DFT results

Compound; Space group; System; Functional; Remark; Result; measured
GaAs(100) on top of Ba2ZnO3(001); -; -; r2SCAN+rVV10 with HSE06 band edges; -; "valence band lineup (GaAs measured from Ba2ZnO3) 2.57 eV; conduction band lineup (GaAs measured from Ba2ZnO3) -0.59 eV"; -
LaCu6P2; P4/mmm; -; r2SCAN; -; "EFG tensor eigenvalue V_zz for La 0.90 ×10²¹ V/m²; asymmetry parameter η of the La EFG tensor 0.00; absolute value of eQV_zz/h at the lanthanum nucleus 4.50 MHz; highest La NQR frequency 0.965 MHz; EFG tensor eigenvalue V_zz for P 5.64 ×10²¹ V/m²; asymmetry parameter η of the P EFG tensor 0.00"; -
AgZnGaS3; #8; point defect Vac_S, Wyckoff position 2a (0.5, 0, 0.7); r2SCAN with HSE06 band edges; further charges may be stable; "transition level ε(2+/0) measured from the VBM 0.34 eV; transition level ε(2+/0) measured down from the CBM 1.60 eV"; -
VMnRuSi; #216; -; r2SCAN; -; "C11 489 GPa; C12 173 GPa; C44 135 GPa"; -
La4RhPSe2; P2/m; -; r2SCAN+rVV10; -; "imaginary part of the interband dielectric function at 0.5 eV 32; imaginary part of the interband dielectric function at 0.75 eV 13; imaginary part of the interband dielectric function at 1 eV 6.6; imaginary part of the interband dielectric function at 1.25 eV 4.1; imaginary part of the interband dielectric function at 1.5 eV 4.1; imaginary part of the interband dielectric function at 2 eV 7.5"; -
LaZnSb; #156; -; r2SCAN+rVV10; -; "EFG tensor eigenvalue V_zz for La 5.17 ×10²¹ V/m²; asymmetry parameter η of the La EFG tensor 0.00; absolute value of eQV_zz/h at the lanthanum nucleus 25.8 MHz; highest La NQR frequency 5.52 MHz; EFG tensor eigenvalue V_zz for Zn -1.54 ×10²¹ V/m²; asymmetry parameter η of the Zn EFG tensor 0.00"; -
Na4Be(NH2)6; Fdd2; -; r2SCAN; -; "EFG tensor eigenvalue V_zz for Be 0.111 ×10²¹ V/m²; asymmetry parameter η of the Be EFG tensor 0.78; absolute value of eQV_zz/h at the beryllium nucleus 0.142 MHz; highest Be NQR frequency 0.078 MHz"; -
Nb3Ru; P4/mmm; -; PBEsol; -; mean atomic volume 16.3 Å³/atom; -
Sr7Pd2Ag2; Imm2; -; r2SCAN; -; "number of 4d electrons per palladium atom in filled states 9.7; E_F-referenced center of mass of the occupied Pd 4d partial DOS -2.70 eV; number of 4d electrons per silver atom in filled states 9.9; E_F-referenced center of mass of the occupied Ag 4d partial DOS -5.02 eV"; -
Hf4NbRu5; P4/mmm; -; r2SCAN; -; "minimum niobium–ruthenium bond distance d_min 2.76 Å; minimum hafnium–ruthenium bond distance d_min 2.79 Å"; -
GaAlSe3; #9; -; r2SCAN+rVV10; -; "electron effective mass along [101] 0.20 mₑ; electron effective mass along [10−1] 0.40 mₑ; electron mass parallel to the b-axis 0.53 mₑ"; -
BaOs2P2; I4/mmm; -; r2SCAN; -; bulk resistivity times mean free path along the axis where the product is largest 47.2 ×10⁻¹⁶ Ω m²; -
GdInSe2; #166; -; r2SCAN+rVV10; -; calculated energy band gap 0.94 eV; -
TaNiRhPd; #47; -; r2SCAN; -; "number of 4d electrons per palladium atom in filled states 9.2; E_F-referenced center of mass of the occupied Pd 4d partial DOS -4.48 eV"; -
Hf5TaC6; C2/m; dilute Pd solute; r2SCAN; "it replaces C; with a chemical potential of -1.38 eV for the replaced atom"; ΔH_sol (elemental solute reference) 2.72 eV; -
Ti6CoIr5; #65; -; r2SCAN; -; "Ti 3d partial density of states at the Fermi level per eV per Ti atom 1.08; Co 3d partial density of states at the Fermi level per eV per Co atom 0.22; Ir 5d partial density of states at the Fermi level per eV per Ir atom 0.31"; -
LiIn(IO3)4; #2; -; r2SCAN+rVV10; -; "E_exfol 38.1 meV/Å²; exfoliation energy per atom 66 meV per atom; monolayer ionization energy 7.24 eV"; -
BaSr3Zn4Sn19; #146; -; r2SCAN+rVV10; -; largest eigenvalue of κ_lat (r2SCAN, phonon BTE, T = 300 K) 0.32 W m-1 K-1; -
SrAsH; #11; -; r2SCAN; -; "electron effective mass at 7° from the normal to the ab plane 0.26 mₑ; electron mass parallel to the b-axis 0.49 mₑ; m_e* (7° from [100]) 0.71 mₑ"; -
SrSm2Al2O7; I4/mmm; -; r2SCAN; -; "bulk modulus divided by modulus of rigidity 1.65; longitudinal elastic wave velocity (v_l) 7.12 km/s; shear wave velocity 4.12 km/s; average acoustic velocity 4.57 km/s; characteristic Debye temperature Θ 605 K; κ_ph,min 1.7 W m-1 K-1"; "mean speed of sound 4.687 km/s (polycrystal, 94.8% dense, ultrasonic); SrSm2Al2O7 (alloy, I4/mmm): Debye temperature 598 K (94.8% dense, from elastic constants, from ultrasonic sound velocities)"
Hf4Zr3In; Immm; -; r2SCAN; -; "C44 60.7 GPa; C55 64.6 GPa; C66 81.3 GPa"; -
MgBeSn2As4; #82; point defect Sn_Mg; r2SCAN+rVV10 with HSE06 band edges; further charges may be stable; "unpaired-spin count for q = +2 0.00; unpaired-spin count for q = +1 1"; -
Ba2Ge2Se5; Pnma; -; r2SCAN+rVV10; -; mean atomic volume 29.4 Å³/atom; -
CsTaWO6; #74; -; r2SCAN; -; "m*_DOS (electrons) 2.0 mₑ; conduction-band effective DOS at room temperature 7.3e+19 cm^-3; energy of the next conduction band above the lowest one 0.07 eV; hole effective mass 2.3 mₑ; hole density-of-states effective mass 6.1 mₑ; N_V (300 K) 3.8e+20 cm^-3"; -